1. K$_{3}$PO$_{3}$Se (P2$_{1}$/m, No. 11): r2SCAN meta-GGA energy above hull 0.0 meV/atom, cohesive energy 4.21 eV/atom, density 2.77 g/cm³
2. YCoSi (I4/mmm, No. 139): r2SCAN meta-GGA mean spins with what they induce (Co) 0.62 μB
3. Ba$_{2}$Sr$_{3}$GaAl$_{5}$ (P-6m2, No. 187): r2SCAN meta-GGA formation energy -0.31 eV/atom
4. monoclinic Y$_{2}$GeO$_{5}$(110) on a tetragonal SnO$_{2}$(100) substrate, coincidence cell 2: r²SCAN+rVV10 with HSE06 band edges valence offset (film less substrate) 0.491 eV, conduction offset (film less substrate) 3.50 eV
5. Li$_{5}$AlO$_{4}$ (Pmmn, No. 59): r²SCAN shifted to the HSE06 gap onset of direct absorption at 1 per μm 6.89 eV, computed onset above band gap 0.10 eV, onset of direct absorption at 10 per μm 7.24 eV, direct absorption at 589 nm 0.00 per μm, efficiency of an ideal solar cell 0.5 μm thick by direct absorption 0.0 %
6. Ti$_{2}$MoAl$_{2}$ (C2/m, No. 12): r2SCAN meta-GGA absorption of a small sphere in water (400 to 700 nm) 11 μm²/μm³, absorption of a small sphere in water (700 to 1350 nm) 4.0 μm²/μm³
7. BaMoF$_{5}$ (P2$_{1}$2$_{1}$2$_{1}$, No. 19): r²SCAN+U magnetisation 0.34 T
8. Si0.923Ti0.077C (F-43m), random alloy: r2SCAN meta-GGA formation energy -0.26 eV/atom
9. alpha-Dy$_{2}$S$_{3}$: r2SCAN meta-GGA elastic constant (C44) 55.7 GPa, elastic constant (C55) 47.4 GPa, elastic constant (C66) 44.1 GPa
10. (1 1 0)-oriented Ce$_{3}$Ga$_{4}$Cl surface (I4/mcm, No. 140), top layer a half-occupied layer of Ce$_{2}$Cl$_{2}$, then Ce: r2SCAN meta-GGA tensile surface stress averaged over directions 0.5 N/m
11. monolayer PbI2 on 1T-TaSe2: r²SCAN+rVV10 unrelaxed work of separation 0.202 J/m², spacing 3.533 Å, work function of the contact 4.823 eV
12. chalcopyrite MgSiAs$_{2}$ (I-42d, No. 122), at 2 gigapascals: B1WC computed band gap 1.81 eV; vs expt.: MgSiAs2 (I-42d) at ambient pressure: optical gap 1.83 eV (at an unstated temperature)
13. low quartz (SiO$_{2}$), (Hf$_\text{Si}$ + K$_\text{i}$) complex: HSE06 hybrid DFT (remark: shallow levels aren't counted) highest stable charge 1 e
14. In$_{2}$Ga$_{2}$AsSb$_{3}$ (P3m1, No. 156): DFT (PBEsol) volume 30.0 Å³/atom
15. largely disordered Y$_{3}$Hf/HfO$_{2}$ stack, with 4.5 O/nm² at the interface: r2SCAN meta-GGA (remark: a learned potential made the glass; this method failed its lab check) effective work function 3.387 eV
16. Mg$_{2}$Ag$_{2}$Ga (C2/m, No. 12): r2SCAN meta-GGA states at the Fermi level per eV per atom of its element (Ag 4d) 0.042, states at the Fermi level per eV per atom of its element (Ga 4s) 0.066, states at the Fermi level per eV per atom of its element (Ga 4p) 0.54